{"formula": "In(IO3)2(OH)·H2O", "sg": "P-1", "xc": "r2SCAN+rVV10", "C11 [GPa]": 73.5, "C12 [GPa]": 17.7, "C13 [GPa]": 17.5, "C22 [GPa]": 60.1, "C23 [GPa]": 23.1, "C33 [GPa]": 96.0}
{"formula": "Sr3AuGe3", "sg": "C2/m", "xc": "r2SCAN meta-GGA", "heat of formation [eV atom⁻¹]": -0.74}
{"formula": "HfZrO4 (HZO)", "sg": "Pc", "case": "defect pair of Al at the Zr position and Al at the Hf position (Al_Zr–Al_Hf), an ordered alloy", "xc": "HSE06 hybrid DFT", "remark": "the host may rearrange around Al_Hf–Al_Zr(0)", "transition level ε(0/2-) measured from the VBM [eV]": 1.50, "transition level ε(0/2-) measured down from the CBM [eV]": 4.08}
{"formula": "Y2RhPd", "sg": "Fm-3m", "xc": "MS2", "near-Fermi-level density of states (DOS, window half-width ≈ 0.2 eV) [states/eV per atom]": 0.516, "mean carrier speed at the Fermi energy [10⁵ m/s]": 6.631}
{"formula": "SrLu2S2H4", "sg": "I4/mmm", "case": "+1% uniaxial strain along [100]", "xc": "r2SCAN+D3(BJ)", "strain energy per atom [meV atom⁻¹]": 0.669, "σ (uniaxial, tension positive) [GPa]": 1.486}
{"formula": "CsBa2(N3)5", "sg": "Pnma", "xc": "r2SCAN meta-GGA", "electron DOS effective mass [m0]": 1.3, "effective density of states for electrons at T = 300 K [per cm³]": 3.8e+19, "energy separation between the two lowest conduction bands [eV]": 0.01, "hole mass [m0]": 7.8, "density-of-states mass m_d* for holes [m0]": 5.7, "effective density of states in the valence band at 300 K [per cm³]": 3.4e+20}
{"formula": "SrSnS2", "sg": "P21/c", "xc": "r2SCAN+rVV10 and r2SCAN", "electron polaron coupling constant α": 1.26, "electron polaron stabilization energy [meV]": 40, "Fröhlich electron-phonon coupling parameter for holes": 0.927, "binding energy of the hole polaron [meV]": 28, "polaronic hole mass [m0]": 0.36, "mean energy of the longitudinal polar phonons [meV]": 30}
{"formula": "K3Ca2SbO6", "sg": "C2/m", "xc": "r2SCAN0", "volume per atom [Å³/atom]": 14.9}
{"formula": "SrRuSbO6", "sg": "P-31m", "case": "random alloy", "xc": "r2SCAN meta-GGA", "crystal density [g/cc]": 5.28}
{"formula": "monoclinic zirconia", "sg": "P21/c", "case": "defect pair of Sr at the Zr position and F at the O position (Sr_Zr–F_O)", "xc": "r2SCAN meta-GGA", "remark": "the host may rearrange around F_O–Sr_Zr(+1); the host may rearrange around Sr_Zr(0)", "pairing energy (positive = bound) for F_O^{+} + Sr_Zr^{0} -> (F_O–Sr_Zr)^{+} [eV]": 0.41}
{"formula": "Zr2AuZn", "sg": "Cmmm", "xc": "MS-PBEl", "heat of formation [eV atom⁻¹]": -0.45}
{"formula": "sapphire (alumina)", "case": "defect pair of Cl at the O position and C at the Al position (Cl_O–C_Al)", "xc": "HSE06 hybrid DFT", "remark": "C_Al–Cl_O(-3) has rearranged away from the named sites; C_Al–Cl_O can rearrange into a lower defect", "net spin magnetic moment m_s at defect charge -3 [Bohr magnetons]": 1}
{"formula": "VMo3S7Te", "sg": "P3m1", "case": "on the lattice of TaMo3S7Te", "xc": "PBEsol+DMFT", "largest local d moment surviving at long times in the paramagnet [Bohr magnetons]": 0.535, "largest unscreened (instantaneous) d-shell local moment [Bohr magnetons]": 1.836, "mass enhancement factor": 1.484}
{"formula": "FeGa3", "sg": "P42/mnm", "xc": "r2SCAN meta-GGA", "ε_∞": 22.3, "ε_ionic": 17.4, "refr. index": 4.72, "birefringence magnitude": 0.015, "electronic zero-frequency reflectivity R(0)": 0.423, "α_e [Å³ per formula unit]": 13.0}
{"formula": "Na3CoO4", "sg": "Pmn21", "xc": "r2SCAN+U", "shear modulus of elasticity [GPa]": 12, "modulus of elasticity in tension [GPa]": 34}
{"formula": "CoAu2F8", "sg": "P21/c", "xc": "r2SCAN+U", "energy above the hull (EAH) [meV atom⁻¹]": 0.0, "crystal density [g/cc]": 6.52, "E_form (SOC) [eV atom⁻¹]": -1.556}
{"formula": "KNaNbOF5", "sg": "P4/nmm", "case": "(100) surface, 6.0 Å film", "xc": "DFT (PBEsol)", "surface ionization potential (IP) [eV]": 8.03}
{"formula": "HfZr4C4", "sg": "I4/m", "case": "(001) surface, 9.3 Å film", "xc": "PET-MAD-S 1.6 (machine-learned potential)", "specific surface energy [J/m^2]": 1.90}
{"formula": "BaSrCa6Se8", "sg": "Imm2", "xc": "HSE06 hybrid DFT", "heat of formation [eV atom⁻¹]": -2.19}
{"formula": "Ba6Pd5O15", "sg": "R32", "xc": "PBEsol+DMFT", "largest local d moment surviving at long times in the paramagnet [Bohr magnetons]": 1.664, "largest unscreened (instantaneous) d-shell local moment [Bohr magnetons]": 1.748}
{"formula": "ZrTiNi2Cu2Al2", "sg": "P-4m2", "case": "(001) surface, NiCu termination above TiAl", "xc": "r2SCAN meta-GGA", "WF [eV]": 4.61}
{"formula": "SrIrGe2", "sg": "R-3m", "case": "on the lattice of SrNiGe2", "xc": "DFT (PBEsol)", "near-Fermi-level density of states (DOS, window half-width ≈ 0.2 eV) [states/eV per atom]": 0.457, "mean carrier speed at the Fermi energy [10⁵ m/s]": 4.917, "polarization-averaged intraband plasma energy [eV]": 4.268, "ħω_p,ab [eV]": 5.047, "Drude plasma energy ħω_p along the c axis [eV]": 1.922, "directionally averaged resistivity–mean free path product [10⁻¹⁶ Ω m²]": 16.13}
{"formula": "BaLaAgS3", "sg": "C2/m", "xc": "r2SCAN+rVV10", "energy above the hull (EAH) [meV atom⁻¹]": 37, "cohesive energy E_c [eV atom⁻¹]": 5.06, "crystal density [g/cc]": 5.06}
{"formula": "Cs2KNa2ReO6", "sg": "C2/m", "xc": "r2SCAN shifted to the HSE06 gap", "long-wavelength refractive index": 1.90, "ε_∞": 3.63, "n(589 nm)": 1.98, "long-wavelength birefringence": 0.042, "optical anisotropy Δn (589 nm)": 0.049, "V-number": 15}
{"formula": "NbNiB3", "sg": "Cmcm", "xc": "r2SCAN meta-GGA", "crystal density [g/cc]": 6.93, "decomposition energy ΔE_d (compound minus competing phases) [meV atom⁻¹]": 41, "cohesive energy E_c [eV atom⁻¹]": 6.47, "DOS at E_F [per eV per atom]": 0.45}
{"formula": "Ni", "sg": "Fm-3m", "case": "Pb substituting for Ni, 1 in 27", "xc": "DFT (PBEsol)", "substitution energy E_sub [eV]": 1.43}
{"formula": "Bi3S3O2", "sg": "I4/mmm", "case": "+2.4% biaxial strain in the (001) plane", "lab value": "unstrained Bi3S3O2 (I4/mmm): volume 20.31 Å³/atom (diffraction)", "xc": "r2SCAN+D3(BJ)", "volume per atom [Å³/atom]": 21.1}
{"formula": "CaRu2Al10", "sg": "Cmcm", "xc": "r2SCAN meta-GGA", "ε_1 at 633 nm": 13, "ε_2 at 633 nm": 30}
{"formula": "CuPd3O4", "sg": "Pmna", "case": "temperature: 300", "xc": "Boltzmann equation in r2SCAN+U", "remark": "without scattering by spins", "r2SCAN+U direction-averaged lattice thermal conductivity κ_L at 300 K [W/(m·K)]": 56.1, "smallest principal value of the lattice thermal conductivity tensor at 300 K from the Boltzmann transport equation with r²SCAN+U [W/(m·K)]": 50.78, "ratio of maximum to minimum directional lattice thermal conductivity at 300 K from the Boltzmann transport equation with r2SCAN+U": 1.16}
{"formula": "SrPdTe", "sg": "P-6m2", "xc": "r2SCAN+rVV10", "bulk modulus B_0 [GPa]": 62}
{"formula": "BaInP", "sg": "Pnma", "case": "(101) surface, ending in BaP over Ba", "xc": "r2SCAN+rVV10", "WF [eV]": 2.78}
{"formula": "RhGa2Sn", "sg": "Cmcm", "xc": "r2SCAN meta-GGA", "reflectance at 450 nm [%]": 56, "reflectance at 550 nm [%]": 60, "reflectance at 633 nm [%]": 60, "reflectance at 650 nm [%]": 61}